{"compound": "TaScB4", "space_group": "P6/mmm", "method": "r²SCAN", "stiffness matrix element C11 [GPa]": 635, "stiffness matrix element C12 [GPa]": 57.5, "stiffness matrix element C13 [GPa]": 115, "stiffness matrix element C33 [GPa]": 440, "stiffness matrix element C44 [GPa]": 254}
{"compound": "Mg2Sb", "space_group": "C2/m", "method": "r²SCAN", "Sb 5s PDOS at E_F (states/eV/Sb atom)": 0.041, "Sb 5p PDOS at E_F (states/eV/Sb atom)": 0.20}
{"compound": "Ba2Cu2O5", "space_group": "Pna21", "system": "at 300 K", "method": "r²SCAN", "3rd-order/2nd-order force ratio in percent for thermal displacements with classical statistics": 18, "4ph percentage of the scattering rate of heat-carrying modes": 7, "percentage contribution of tunneling to thermal conductivity": 14}
{"compound": "SnGa6Zn2", "space_group": "C2/m", "method": "r²SCAN", "ε_2^inter(3 eV)": 10, "ε_2^inter(5 eV)": 2.4}
{"compound": "BiLa2O5", "space_group": "P21/c", "system": "mobile holes (h⁺)", "method": "HSE06 + SOC", "thermopower S with 1e+18 carriers/cm³ at 900 K [uV/K]": -5, "thermopower S with 1e+19 carriers/cm³ at 900 K [uV/K]": 0, "thermopower S with 1e+20 carriers/cm³ at 900 K [uV/K]": 46, "thermopower S with 1e+21 carriers/cm³ at 900 K [uV/K]": 73}
{"compound": "AlV2C", "space_group": "R3m", "method": "r²SCAN", "electron-phonon coupling parameter λ_ep": 0.39, "Σλ_ν/λ for the three lowest phonon branches (ν = 1–3) [%]": 35, "superconducting T_c [K]": 0.50, "anisotropic superconducting transition temperature [K]": 0.48, "critical temperature T_c estimated with McMillan's equation [K]": 0.58, "Tc (Allen-Dynes) [K]": 0.58}
{"compound": "Ba2Mg2CuP3", "space_group": "P63/mmc", "system": "at 300 K", "method": "r²SCAN", "3rd-order/2nd-order force ratio in percent for thermal displacements with classical statistics": 19, "4ph percentage of the scattering rate of heat-carrying modes": 7, "percentage contribution of tunneling to thermal conductivity": 4}
{"compound": "Te2O5", "space_group": "P21", "system": "N on O's site, site 2a at 0.03 0.65 0.1", "method": "r2SCAN with HSE06 band edges", "zero-phonon transition energy for hole capture by the q = -1 defect [eV]": 1.63, "classical hole capture barrier (q = -1) [eV]": 0.09}
{"compound": "RbAsO2", "space_group": "Pbcm", "method": "r²SCAN", "remark": "without LO-TO splitting", "highest phonon wavenumber at q = 0 (without LO–TO splitting) [cm⁻¹]": 845}
{"compound": "K2Hf3O6(O2)", "space_group": "P21/m", "method": "r2SCAN0", "remark": "without LO-TO splitting", "highest phonon wavenumber at q = 0 (without LO–TO splitting) [cm⁻¹]": 985}
{"compound": "NaAlSi6OC4N14(1 0 -2) slab", "space_group": "P21", "method": "r²SCAN", "surface energy per unit area [J m-2]": 1.18}
{"compound": "Te4O9", "space_group": "R-3", "system": "Te vacancy, site 18f at 0.02 0.28 0.58", "method": "HSE", "remark": "further charges may be stable", "transition level (0/2−) above E_v [eV]": 2.04, "transition level (0/2−) below E_c [eV]": 1.53, "transition level (2−/4−) above E_v [eV]": 2.21, "transition level (2−/4−) below E_c [eV]": 1.37}
{"compound": "ZrInCuTeSe2", "space_group": "Cmcm", "method": "r2SCAN+rVV10", "ε_2^inter(3 eV)": 10, "ε_2^inter(5 eV)": 8.8}
{"compound": "Fm-3m Au(111) on Pbca ZnAs(010), fit 2", "method": "r2SCAN+rVV10", "remark": "this method failed a lab check: work of separation", "interfacial work of separation [J m-2]": 1.51}
{"compound": "LiTiF5", "space_group": "C2/c", "system": "Li vacancy, in the growth that favours it most", "method": "r2SCAN with HSE06 band edges", "remark": "further charges may be stable", "formation energy with the Fermi level at midgap [eV]": 0.49}
{"compound": "Sn6Nb6Y", "space_group": "Immm", "method": "r²SCAN", "electronic density of states N(E_F) with SO coupling [per eV per atom]": 0.24}
{"compound": "CI3F3Si", "space_group": "C2/m", "system": "at 3 GPa", "method": "HSE06+D3", "unit cell dimension a [angstrom]": 12.13, "length of lattice vector b [angstrom]": 9.767, "lattice constant c [angstrom]": 6.525, "density [g/cm³]": 4.177, "avg. NN distance r_NN [angstrom]": 1.811, "shortest center-to-vertex distance in the I coordination polyhedron [angstrom]": 2.382}
{"compound": "ordered Cd0.25Zn0.75Te", "space_group": "P-43m", "system": "on the lattice of PbZn3Te4", "method": "r²SCAN", "lowest zone-centre optic mode frequency (negative when imaginary) [cm⁻¹]": 50.85}
{"compound": "amorphous aluminum silicon oxynitride (Si/(Al+Si) = 0.12, N/(N+O) = 0.16)", "method": "r2SCAN+rVV10", "remark": "a learned potential made the glass", "electronic contribution to the dielectric constant": 2.97, "ε(0)": 7.93}
{"compound": "ErCl3", "space_group": "C2/m", "system": "electrons as charge carriers", "method": "HSE", "thermopower S with 1e+18 carriers/cm³ at room temperature [uV/K]": -599, "thermopower S with 1e+19 carriers/cm³ at room temperature [uV/K]": -403, "thermopower S with 1e+20 carriers/cm³ at room temperature [uV/K]": -226, "thermopower S with 1e+21 carriers/cm³ at room temperature [uV/K]": -82}
{"compound": "Fe6TaTi5", "space_group": "Immm", "method": "r²SCAN", "magnetic moment per atom [Bohr magnetons per atom]": 0.07}
{"compound": "SrCa2ZnSe4", "space_group": "Cmcm", "method": "r2SCAN+rVV10", "number of electrons in occupied 3d states per Zn atom": 10, "Zn 3d-band center vs. VBM (occupied states) [eV]": -6.77, "number of electrons in occupied 4p states per Se atom": 5.4, "Se 4p-band center vs. VBM (occupied states) [eV]": -1.81}
{"compound": "PdRhBaAs2", "space_group": "I-4m2", "method": "r²SCAN", "unscreened intraband plasma energy [eV]": 4.31, "minimum Drude plasma frequency over polarization directions [eV]": 2.75, "lowest-energy plasmon [eV]": 11.47, "plasmonic FOM (−Re ε/Im ε) at 633 nm": 0.10, "opaque-surface solar absorptance α_sol [%]": 49, "visible light transmission (VLT) through a 10 nm film [%]": 51}
{"compound": "TiFeAl", "space_group": "Cmcm", "method": "r²SCAN", "slope of ln(magnetic moment) vs. ln(volume)": 2.18, "bulk modulus B [GPa]": 111}
{"compound": "C13H9N3O2", "space_group": "P21", "method": "r2SCAN+rVV10", "CBM effective mass [mₑ]": 20.00}
{"compound": "AgPd8", "space_group": "I4/mmm", "method": "r²SCAN", "DOS within ~0.2 eV of E_F [states/eV per atom]": 1.643}
{"compound": "Rh6CaSiAs3", "space_group": "P-6m2", "method": "r²SCAN", "remark": "metallic, and in good metals electrons carry most of the heat", "B/G": 2.47, "speed of sound (longitudinal) [km s⁻¹]": 5.72, "shear sound velocity [km s⁻¹]": 2.94, "v_m [km s⁻¹]": 3.29, "Debye temp. [K]": 395, "glass limit of κ_lat [W/mK]": 1.1}
{"compound": "SiSe2", "space_group": "Pa-3", "experimental value": "SiSe2 (Ibam): volume 28.25 Å³/atom (diffraction)", "method": "rev-vdW-DF2", "volume [A^3/atom]": 19.8}
{"compound": "CrAlSbO6", "space_group": "P42nm", "method": "r2SCAN+U and HSE06", "maximum e_33 over all directions [C/m2]": 0.10, "piezoelectric coefficient d_33 maximized over crystal orientation [pC/N]": 0.4, "maximum shear piezoelectric charge constant [pC/N]": 0.8, "hydrostatic piezoelectric strain coefficient (magnitude) [pC/N]": 0.0, "longitudinal g_max [mV m/N]": 2.5, "highest thickness coupling coefficient k_t² [%]": 0.0}
{"compound": "GdLa15O24(0 0 1) slab", "space_group": "C2", "system": "top layer La3GdO6, then LaO2, from the bulk band edges", "method": "r²SCAN", "surface IP [eV]": 4.50}
{"compound": "YLa3Sb3", "space_group": "C2", "method": "r2SCAN+rVV10", "minimum yttrium–antimony bond distance d_min [angstrom]": 3.08, "minimum lanthanum–antimony bond distance d_min [angstrom]": 3.19}
{"compound": "Co9MnTa2", "space_group": "P4/mmm", "method": "r²SCAN", "volume-normalized absorption cross section of a small nanosphere in water (400–700 nm) [μm²/μm³]": 9.0, "volume-normalized absorption cross section of a small nanosphere in water (700–1350 nm) [μm²/μm³]": 3.5}